First-principles data

When MgNiSiO₄ olivine is calculated with HSE06, the largest absolute integrated magnetization in any Ni atomic sphere is 1.73 μ_B.
We ran HSE06 on NaLiVBr6 (space group C2) and found that its largest absolute integrated magnetization in any V atomic sphere is 1.06 μ_B.
We ran HSE06 on the thulium chromium chloride TmCrCl₆ (space group C2) (remark: 4f moments left out) and found that its largest absolute integrated magnetization in any Cr atomic sphere is 2.77 μ_B.
When MnHAsO₄·H₂O (space group P2₁) is calculated with HSE06, the largest absolute integrated magnetization in any Mn atomic sphere is 4.27 μ_B.
When NaLaRu2O8 (space group P1) is calculated with HSE06, the largest absolute integrated magnetization in any Ru atomic sphere is 0.83 μ_B and the largest absolute integrated magnetization in any O atomic sphere is 0.23 μ_B.
We ran HSE06 on the potassium zirconium chloride K₂Zr₇Cl₁₈ (space group P1̄) and found that its largest absolute integrated magnetization in any Zr atomic sphere is 0.18 μ_B.
When the strontium calcium iridium oxide Sr₂Ca₂IrO₆ (space group C2) is calculated with HSE06, the largest absolute integrated magnetization in any Ir atomic sphere is 0.51 μ_B. Measurements on Sr2Ca2IrO6 (K4CdCl6-derived rhombohedral, R-3) find an ordered moment of 0.66 μB (single crystal, for Ir, single-crystal neutron diffraction refinement).
We ran HSE06 on SrNiF4 (space group Cmc21) and found that its largest absolute integrated magnetization in any Ni atomic sphere is 1.74 μ_B.
When MgMo₂O₂(PO₄)₂ (space group P1̄) is calculated with HSE06, the largest absolute integrated magnetization in any Mo atomic sphere is 1.67 μ_B.
We ran HSE06 on the strontium copper fluoride SrCuF₄ (space group I4/mcm) and found that its largest absolute integrated magnetization in any Cu atomic sphere is 0.81 μ_B.
When the lead cobalt osmium oxide PbCoOsO₆ (space group P312) is calculated with HSE06, the largest absolute integrated magnetization in any Os atomic sphere is 0.47 μ_B.
We ran HSE06 on MgTi₂Si₄O₁₂ (space group P1) and found that its largest absolute integrated magnetization in any Ti atomic sphere is 0.71 μ_B.
When Cu₃Fe₄CmO₁₂ (space group Im3̄) is calculated with HSE06, the largest absolute local magnetic moment on Cm (within atomic spheres) is 6.65 μ_B and the largest absolute integrated magnetization in any Fe atomic sphere is 3.98 μ_B.
When CrOF (space group Pmmn) is calculated with HSE06, the largest absolute integrated magnetization in any Cr atomic sphere is 2.46 μ_B.
We ran HSE06 on the barium yttrium molybdenum oxide Ba₃YMo₂O₉ (space group C2/m) and found that its largest absolute integrated magnetization in any Mo atomic sphere is 0.63 μ_B.
We ran HSE06 on the bismuth manganese iron oxide Bi₂MnFeO₆ (space group P1) and found that its largest absolute integrated magnetization in any Fe atomic sphere is 3.94 μ_B, its largest absolute integrated magnetization in any Mn atomic sphere is 3.30 μ_B and its largest absolute integrated magnetization in any O atomic sphere is 0.11 μ_B.
We ran HSE06 on the lithium bismuth manganese oxide LiBi₂MnO₆ (space group R3) and found that its largest absolute integrated magnetization in any Mn atomic sphere is 2.56 μ_B and its largest absolute integrated magnetization in any O atomic sphere is 0.21 μ_B.
When the cesium cerium sulfide CsCe₂S₆ (space group Amm2) is calculated with HSE06, the largest absolute integrated magnetization in any Ce atomic sphere is 0.95 μ_B.
When LiAgIrF6 (space group C2/c) is calculated with HSE06, the largest absolute integrated magnetization in any Ir atomic sphere is 0.53 μ_B.
When the potassium silver tin fluoride KAg₂SnF₈ (space group P2/m) is calculated with HSE06, the largest absolute integrated magnetization in any Ag atomic sphere is 0.29 μ_B and the largest absolute integrated magnetization in any F atomic sphere is 0.18 μ_B.
We ran HSE06 on perovskite YTiO3 (space group Pnma) and found that its largest absolute integrated magnetization in any Ti atomic sphere is 0.68 μ_B. Experiment gives it an ordered moment of 0.753 μB (for Ti, the component along the 7.6 Å axis, at 2 K, by neutron diffraction, on a powder).
We ran HSE06 on RaAc2Mn2O7 (space group I4/mmm) and found that its largest absolute integrated magnetization in any Mn atomic sphere is 3.57 μ_B.
We ran HSE06 on the strontium calcium iridium oxide Sr₃CaIrO₆ (space group R3̄c) and found that its largest absolute integrated magnetization in any Ir atomic sphere is 0.51 μ_B.
We ran HSE06 on the copper platinum oxide CuPtO₂ (space group Pmna) and found that its largest absolute integrated magnetization in any Cu atomic sphere is 0.72 μ_B.
We ran HSE06 on the potassium lithium copper bromide KLiCuBr₄ (space group P1̄) and found that its largest absolute integrated magnetization in any Cu atomic sphere is 0.57 μ_B.
When the cesium potassium vanadium fluoride Cs₃K₂VF₉ (space group C2/m) is calculated with HSE06, the largest absolute integrated magnetization in any V atomic sphere is 0.78 μ_B.
We ran HSE06 on the rubidium barium mercury fluoride Rb₂BaHgF₈ (space group P2/m) and found that its largest absolute integrated magnetization in any Hg atomic sphere is 0.56 μ_B and its largest absolute integrated magnetization in any F atomic sphere is 0.25 μ_B.
When C3H7MnNO6 (space group Pna21) is calculated with HSE06, the largest absolute integrated magnetization in any Mn atomic sphere is 4.29 μ_B.
We ran HSE06 on the lanthanum iron gallium oxide La₂FeGaO₆ (space group P2₁/c) and found that its largest absolute integrated magnetization in any Fe atomic sphere is 4.03 μ_B and its largest absolute integrated magnetization in any O atomic sphere is 0.10 μ_B.
We ran HSE06 on CaCr₂O₂(PO₄)₂ (space group Fddd) and found that its largest absolute integrated magnetization in any Cr atomic sphere is 1.86 μ_B and its largest absolute integrated magnetization in any O atomic sphere is 0.32 μ_B.
We ran HSE06 on MnW(PO₄)₂ (space group P2₁/m) and found that its largest absolute integrated magnetization in any Mn atomic sphere is 4.14 μ_B and its largest absolute integrated magnetization in any W atomic sphere is 0.94 μ_B.
When SrVSeO₆ (space group P3̄1c) is calculated with HSE06, the largest absolute integrated magnetization in any V atomic sphere is 0.77 μ_B.